compound & symmetry & case & method & remark & E$_f$ [eV per atom] & expt. \\
\hline
Ca$_2$H$_2$In$_2$Yb & I4/mmm, tetragonal & - & r2SCAN meta-GGA & - & -0.63 & - \\
Mg$_2$Ge (dimagnesium germanide) & I4/mcm, tetragonal & - & SCAN & doubtful: it includes the strain energy of another functional's geometry & -0.13 & Mg2Ge (Fm-3m): formation enthalpy -103 kJ/mol (least negative of the published measurements) \\
CaNiF6 & R-3 & - & r2SCAN+U & - & -2.58 & - \\
Ba2CoTaO6 & R-3m & - & r2SCAN+U & - & -2.82 & - \\
LiAgO & I4/mmm & - & DFT (PBE) & - & -1.03 & - \\
Ba$_2$BiO$_6$Ta & I4/m, tetragonal & - & r2SCAN meta-GGA & - & -2.77 & - \\
Ca$_3$P$_2$ (tricalcium diphosphide) & I$\bar{4}$2d, tetragonal & nonmagnetic calculation & r2SCAN meta-GGA & - & -0.99 & Ca3P2 (phase not stated): formation enthalpy -506.5 kJ/mol, or -1.05 eV/atom (298 K, relative to white phosphorus) \\
Ni$_4$P$_4$Ta$_3$ & Pm, monoclinic & - & r2SCAN meta-GGA & - & -0.77 & - \\
AsBO$_3$ & Cc, monoclinic & - & r2SCAN meta-GGA & - & -1.88 & - \\
BaReN2 & I-42d & - & r2SCAN meta-GGA & - & -0.45 & - \\
MgS$_4$Ta$_2$ & Pnnm, orthorhombic & - & r2SCAN meta-GGA & - & -1.38 & - \\
AlCa$_2$Li & P4/mmm, tetragonal & - & DFT (PBEsol) & - & -0.11 & - \\
Mg2NiH4 & I-42m & - & r2SCAN+rVV10 & - & -0.26 & - \\
Cu3Au-type InPt$_3$ & - & - & DFT (PBE) & - & -0.35 & - \\
BaINaO & P4/nmm, tetragonal & - & rev-vdW-DF2 & - & -1.79 & - \\
Ta2HfC3 & I4/mmm & - & r2SCAN meta-GGA & - & -0.89 & - \\
Fe$_2$SiTi & I4/mmm, tetragonal & - & r2SCAN meta-GGA & - & -0.47 & - \\
IrPtSi$_2$Tm & P4/nmm, tetragonal & - & DFT (PBE) & - & -1.08 & - \\
AgCu$_2$Rh & P3m1, trigonal & - & DFT (PBEsol) & - & 0.14 & - \\
Al$_2$CuRh & P4/mmm, tetragonal & - & PET-OMat-S (machine-learned potential) & - & -0.64 & - \\
Cl$_2$IPZn$_3$ & Pm, monoclinic & - & r2SCAN+rVV10 & - & -0.84 & - \\
UOF$_4$ (uranium tetrafluoride oxide) & I4/m, tetragonal & - & r2SCAN+D4 & - & -3.45 & UOF4 (phase not stated): formation enthalpy -1924.6 kJ/mol (298.15 K) \\
TcRh2H2 & I4/mmm & - & r2SCAN meta-GGA & - & -0.03 & - \\
Br$_6$Li$_2$Pd & P$\bar{3}$1m, trigonal & - & r2SCAN+rVV10 & - & -0.95 & - \\
ZrSc2B6 & R-3m & - & DFT-LDA & - & -0.98 & - \\
Ga$_2$InLuO$_6$ & P$\bar{1}$, triclinic & - & r2SCAN meta-GGA & - & -2.46 & - \\
BaFe$_2$O$_4$ (barium monoferrite) & P6$_3$22, hexagonal & - & DFT (PBE) & - & -1.85 & - \\
SnSi3Ge4 & I-42m & - & DFT (PBE) & doubtful: it includes the strain energy of another functional's geometry & 0.06 & - \\
Ca2CdSnS4 & I4/mmm & - & vdW-DF-cx & - & -1.40 & - \\
LiNaO & C2/m, monoclinic & - & r2SCAN meta-GGA & - & -1.58 & - \\
AuBiSr$_2$ & I4/mmm, tetragonal & - & r2SCAN+rVV10 & - & -0.94 & - \\
CuTlSe2 & I-42d & - & DFT-LDA & doubtful: it includes the strain energy of another functional's geometry & -0.19 & formation enthalpy -97.91 kJ/mol (298 K, EMF with Cu4RbCl3I2 solid electrolyte) \\